Measurements on unstrained Si (Ia-3) find a volume of 18.26 Å³/atom (diffraction). We ran GFN1-xTB (tight binding) on BC8 elemental silicon (+2.4% uniaxial strain along [001]) and found that its V/N is 20 Å3/atom.
When TlNpBr5 (C2/c) is calculated with r²SCAN+U, the bromine 4p occupation number per atom is 5.3 and the VBM-referenced center of mass of the occupied Br 4p partial DOS is -1.57 eV.
When orthorhombic CuCdVO4 (Cmcm, #63) is calculated with r2SCAN meta-GGA, the rigidity modulus is 35.7 GPa, the Young's modulus of elasticity is 97.1 GPa, the ν is 0.36, the mass density is 5.53 g cm⁻³, the incompressibility K is 109 GPa and the elastic anisotropy index Aᵁ is 1.2.
When triclinic Li3VO4·8H2O (P1, #1) is calculated with r²SCAN+rVV10, the bulk modulus is 43 GPa.
We ran r2SCAN meta-GGA on orthorhombic Ga4SnO7 (Pmn21, #31) (remark: signs depend on the cell's orientation) and found that its piezoelectric coefficient d15 is -7.2 pC/N, its piezoelectric coefficient d24 is -14.6 pC/N, its piezoelectric coefficient d31 is 1.8 pC/N, its piezoelectric coefficient d32 is -0.9 pC/N and its piezoelectric coefficient d33 is -15.3 pC/N.
We ran derived from DFT (r²SCAN) on monoclinic Ag3In(PO4)2 (C2/m, #12) and found that its band gap of the r2SCAN starting point for G0W0 is 1.77 eV.
When amorphous Al52La48 oxynitride with 41% N is calculated with r2SCAN meta-GGA (remark: a learned potential made the glass), the εs is 20.082.
As measured, unstrained GaN (P63mc) has a static permittivity of 10 (300 K). We ran GGA-PBEsol on GaN (R3m) (+0.8% biaxial strain in the (0001) plane) and found that its static dielectric constant κ is 11.
We ran r²SCAN+U on orthorhombic perovskite NdTiO3 (remark: 4f levels left out) and found that its distance to the convex hull is 0.0 meV/atom, its mass density is 6.46 g cm⁻³ and its total magnetic moment without the 4f contribution is 1 μB per formula unit.
When trigonal La2Ga6Al (P-3m1, #164) is calculated with r2SCAN meta-GGA (remark: the crystal is unstable), the energy released on reaction with solid magnesium is 0.96 eV per Mg atom.
When triclinic SnPb2O4 (P1, #1) (+3% biaxial strain in the (001) plane) is calculated with r²SCAN+rVV10 (remark: without LO-TO splitting), the highest Γ-point phonon frequency is 648 cm-1.
When monoclinic Tl2PmTbS4 (P2/m, #10) is calculated with r²SCAN+rVV10, the thallium 6s occupation number per atom is 1.9, the VBM-referenced center of mass of the occupied Tl 6s partial DOS is -4.55 eV, the thallium 6p occupation number per atom is 0.9, the promethium 5d occupation number per atom is 1.8, the terbium 5d occupation number per atom is 1.8 and the sulfur 3p occupation number per atom is 4.7.
When a Ca_{Hf}-N_{O} pair in monoclinic hafnium dioxide (P21/c, #14) is calculated with HSE06 hybrid DFT (remark: the host may rearrange around Ca_Hf–N_O(+4); Ca_Hf–N_O(+4) may not be converged), the charge-state transition level (4+/3+) referenced to the VBM is 0.71 eV and the charge-state transition level (4+/3+) under the CBM is 4.98 eV.
When La2Mg4CoIr (Amm2) is calculated with r2SCAN meta-GGA, the Vzz(Co) is -4.38 ×10²¹ V/m², the absolute value of eQV_zz/h at the cobalt nucleus is 44.5 MHz and the Co NQR frequency ν_NQR (highest line) is 9.28 MHz.
When rhombohedral Sn4GeS5 (R-3m, #166) is calculated with MACE-MPA-0 (machine-learned potential) (remark: without LO-TO splitting), the highest Γ-point phonon frequency is 237 cm-1.
We ran r²SCAN+rVV10 on orthorhombic Cs2NbTe3 (Cmcm, #63) and found that its depth of the opposite-spin VBM below the overall VBM is 0.50 eV and its onset of opposite-spin states above the bottom of the conduction band is 0.09 eV.
When monoclinic Sc2Si2Se7 (C2/m, #12) is calculated with GGA-PBEsol, the Voigt–Reuss–Hill shear modulus is 22.43 GPa, the VRH Young's modulus is 58.38 GPa, the Poisson's ratio (Voigt–Reuss–Hill average) is 0.301, the longitudinal wave velocity of the polycrystalline aggregate is 4.353 km s⁻¹ and the vt (polycrystal) is 2.321 km s⁻¹.
When trigonal EuCuTeO6 (P-31c, #163) (at 600 K) is calculated with r2SCAN meta-GGA, the a-axis phonon thermal conductivity κph is 4.9 W/(m K), the lattice thermal conductivity along the b axis is 4.9 W/(m K) and the c-axis phonon thermal conductivity kph is 4.0 W/(m K).
When tetragonal PtInGe (P4/nmm, #129) is calculated with r2SCAN meta-GGA, the volume-normalized absorption cross section of a small nanosphere in water (400–700 nm) is 21 μm²/μm³ and the volume-normalized absorption cross section of a small nanosphere in water (700–1350 nm) is 3.4 μm²/μm³.
When AgPt2S4 (Fd-3m) is calculated with r2SCAN meta-GGA, the silver 4d occupation number per atom is 9.8, the DOS-weighted average of E − EF over occupied Ag 4d states is -4.72 eV, the platinum 5d occupation number per atom is 8.3, the DOS-weighted average of E − EF over occupied Pt 5d states is -4.97 eV, the sulfur 3p occupation number per atom is 4.5 and the DOS-weighted average of E − EF over occupied S 3p states is -5.07 eV.
We ran r2SCAN meta-GGA on Y8BSe3S4 (R-3m) and found that its N(EF) is 0.27 per eV per atom.
We ran GGA-PBEsol on rhombohedral CaLa2Ru (R-3m, #166) and found that its ΔHf is -0.1 eV atom⁻¹.
We ran HSE06 hybrid DFT on the point defect Va_{S} in sulvanite Cu3VS4 (P-43m, #215) (remark: further charges may be stable) and found that its charge-state transition level (+/0) referenced to the VBM is 0.76 eV and its donor ionization energy (+/0) is 1.28 eV.
We ran r2SCAN meta-GGA on a dilute solid solution of arsenic in aluminium (remark: it replaces Al) and found that its ΔH_sol (elemental solute reference) is 0.65 eV, its heat of solution ΔH_sol at the solubility limit is 1.90 eV, its volume change is 2.9 Å³ per solute atom and its strongest impurity–vacancy binding energy (vacancy on a neighbouring site) is 0.24 eV.
We ran r2SCAN meta-GGA on orthorhombic Zn2Hg2S3Te (Pmmm, #47) and found that its V/N is 21 Å3/atom.
We ran r²SCAN+rVV10 shifted to the HSE06 gap on cubic Fr2NaCmI6 (Fm-3m, #225) and found that its long-wavelength limit of the optical refractive index n∞ is 1.87, its optical dielectric constant is 3.49, its n at 589 nm is 1.92, its Abbe's number is 25, its optical absorption edge at 1 μm⁻¹ (direct transitions only) is 4.28 eV and its calculated blueshift of the absorption onset from the bandgap is 0.12 eV.
When orthorhombic CrIr3 (Pmmn, #59) is calculated with TM (remark: doubtful: it includes the strain energy of another functional's geometry), the ΔHf is -0.2 eV atom⁻¹.
When HfCo3Si2 (P6/mmm) is calculated with r2SCAN meta-GGA, the Vzz(Hf) is 4.18 ×10²¹ V/m², the electric field gradient asymmetry η at the hafnium nucleus is 0.00, the absolute value of eQV_zz/h at the hafnium nucleus is 341 MHz, the Hf NQR frequency ν_NQR (highest line) is 73.0 MHz, the Vzz(Co) is -0.51 ×10²¹ V/m² and the electric field gradient asymmetry η at the cobalt nucleus is 0.30.
We ran HSE06 hybrid DFT on the point defect Cr_{Nb} in fergusonite lanthanum orthoniobate (C2/c, #15) and found that its charge-state transition level (+/0) referenced to the VBM is 2.05 eV, its donor ionization energy (+/0) is 3.32 eV, its acceptor ionization energy (0/-) is 2.60 eV, its charge-state transition level (0/-) under the CBM is 2.76 eV, its charge-state transition level (-/2-) referenced to the VBM is 3.83 eV and its charge-state transition level (-/2-) under the CBM is 1.54 eV.
We ran r2SCAN meta-GGA on hexagonal manganese mononitride (P63/mmc, #194) and found that its shortest Mn–N bond length is 2.10 Å.
We ran r²SCAN with HSE06 band edges on F on S's site in Sr2Zn2O2SeS (P3m1) (in the growth that favours it most) (remark: further charges may be stable) and found that its formation energy with the Fermi level at midgap is 1.42 eV.
We ran r2SCAN meta-GGA on monoclinic Nb2Pd8In (C2/m, #12) and found that its volume-normalized absorption cross section of a small nanosphere in water (400–700 nm) is 11 μm²/μm³ and its volume-normalized absorption cross section of a small nanosphere in water (700–1350 nm) is 4.3 μm²/μm³.